## CuNb3Se6 (space group P6_3/mcm)
r2SCAN results
ρλ product along the least favorable axis: 82.8 ×10⁻¹⁶ Ω m²

## Ag3SbS4 (space group Pmn21)
HSE06 with spin–orbit coupling results
relaxation-time-normalized electrical conductivity of the undoped crystal at 900 K: 0.0034 ×10¹⁸ per Ω m s

## HgGeSe (space group C2/m)
r²SCAN+rVV10 results
plasma energy: 1.72 eV
Fermi velocity v_F (rms): 5.26 ×10⁵ m/s
interconnect figure of merit ρλ: 98.3 ×10⁻¹⁶ Ω m²
minimum unscreened plasma frequency: 1.10 eV
ω_p,max: 2.35 eV
ρ_0λ along the best axis: 59.1 ×10⁻¹⁶ Ω m²

## Ag2Cr2AsS6 (space group C2/m)
r²SCAN shifted to the HSE06 gap results
long-wavelength refractive index: 3.08
clamped-ion dielectric permittivity ε(∞): 9.46
refractive index at 589 nm: 3.89
long-wavelength birefringence: 0.273
birefringence at a wavelength of 589 nm: 1.036
threshold energy for direct absorption of 1 per micrometer: 1.21 eV

## KGeH2F8 (space group P-1)
r2SCAN results
magnitude of the VBM offset between spin channels: 0.03 eV

## ScAl3C3 (space group P63/mmc)
HSE06 with spin-orbit coupling where it matters, at 300 K results
HSE06 electron DOS mass: 1.04 m_e

## RuAsO4 (space group I4_1md), S_O center (next to 2 As and 1 Ru), 1 in 16
OFR2 results
remark: doubtful: it includes the strain energy of another functional's geometry
substitutional energy: 3.07 eV

## NaBiMnSe3 (space group P2_1/m)
r²SCAN+rVV10 results
distance to the convex hull: 60 meV/atom
cohesive energy per atom: 3.36 eV/atom
ρ: 5.33 g/cm³
formation energy with SOC: -0.774 eV/atom

## CsK2ScCl6 (space group R3)
HSE06 results
calculated direct gap E_g^dir: 5.87 eV
calculated band gap including spin-orbit coupling: 5.82 eV

## ScAlGe (space group Cmcm)
r2SCAN results
λ_e-ph: 0.33
partial λ of the lowest three phonon branches relative to λ_tot: 27 %
superconducting critical temperature T_c: 0.00 K
superconducting Tc from anisotropic theory: 0.11 K
phonon-enhanced Sommerfeld coefficient: 3.0 mJ/(K² mol of formula units)
DOS at E_F summed over both spin channels: 0.32 per eV per atom

## rhombohedral Ga2O3(0001) covered by SiO2(101) (P4_12_12)
r²SCAN+rVV10 results
W_sep: 2.16 J/m2
minimum interfacial distance: 1.62 angstrom
interface dipole: 4.04 eV

## Na2WMoO6 (space group Fm-3m)
r2SCAN results
smallest principal plasma frequency ħω_p: 5.10 eV
ratio of the second-largest to the largest principal plasma energy: 1
solar-weighted absorptance of a planar surface: 36 %
visible light transmittance of a film 200 nm thick: 5 %
localized surface plasmon resonance quality factor −ε_1/ε_2 at 555 nm: 0.57
reflectivity R(λ = 555 nm): 33 %

## Ca3Ti2Si3O12 (space group Ia-3d)
r²SCAN+U results
electric field gradient (EFG) V_zz at calcium nuclei: -3.45 ×10²¹ V/m²
Ca quadrupolar asymmetry parameter η_Q: 0.27
magnitude of C_Q(Ca): 3.41 MHz
Ca NQR frequency ν_NQR (highest line): 0.724 MHz
electric field gradient (EFG) V_zz at titanium nuclei: -7.39 ×10²¹ V/m²
Ti quadrupolar asymmetry parameter η_Q: 0.00

## tetragonal thallium monoselenide (space group I4/mcm)
r²SCAN+rVV10 results
effective mass of electrons in the (001) plane: 0.27 m_e
c-axis electron effective mass: 0.18 m_e
experiment: electron mass 0.3 m_e (conductivity and Hall effect)

## iridarsenite (IrAs2) (space group P21/c), (100) surface, ending in As over Ir
r2SCAN results
vertical relaxation of surface arsenic (negative towards the centre of the slab): -0.14 angstrom

## Ba3YInS6 (space group R-3c), at 300 K
r²SCAN+rVV10 results
κ_ph ∥ a: 1.8 W/m-K
phonon thermal conductivity along b: 1.8 W/m-K
LTC along the c-axis: 2.5 W/m-K

## Y4RhTeSe2 (space group P2/m)
r²SCAN+rVV10 results
tellurium 5p occupation number per atom: 4.5
DOS-weighted average of E − E_F over occupied Te 5p states: -4.30 eV
selenium 4p occupation number per atom: 4.7
DOS-weighted average of E − E_F over occupied Se 4p states: -4.54 eV

## α-lead tin tetrafluoride
r²SCAN+rVV10 results
distance to the convex hull: 0.0 meV/atom
cohesive energy per atom: 4.21 eV/atom
ρ: 7.12 g/cm³
formation energy with SOC: -2.458 eV/atom
experiment: density 6.57 g/cm³ (tetragonal, X-ray density)

## Mg4IrPdSi2 (space group P-6m2)
r2SCAN results
mean linear CTE at 300 K: 11.5 ppm/K
mean α_L (300–1000 K): 12.4 ppm/K
mean linear CTE at 300 K (full QHA): 12.2 ppm/K
average Gruneisen parameter at 300 K: 1.49
thermal pressure coefficient γ_V at 300 K: 3.3 MPa/K
ΔV_ZP/V_static: 0.59 % of volume

## YMg2Au4Al (space group R-3m)
r2SCAN results
electric field gradient (EFG) V_zz at aluminum nuclei: 0.21 ×10²¹ V/m²
Al quadrupolar asymmetry parameter η_Q: 0.00
magnitude of C_Q(Al): 0.736 MHz
Al NQR frequency ν_NQR (highest line): 0.221 MHz

## BaSn(PO4)2 (space group P-3)
r2SCAN results
heat of formation: -2.59 eV/atom

## NaMoH2F8 (space group Cccm)
HSE06 results
magnitude of the largest Mo magnetic moment within atomic spheres: 0.52 Bohr magnetons

## LaTiRh (space group P4/nmm)
r2SCAN results
reflectivity at 450 nm: 51 %
reflectivity at 550 nm: 51 %
reflectivity at 633 nm: 47 %
reflectivity at 650 nm: 48 %

## Th3Ni4Si4 (space group Immm)
r2SCAN results
density of states at the Fermi level with spin-orbit coupling: 0.60 per eV per atom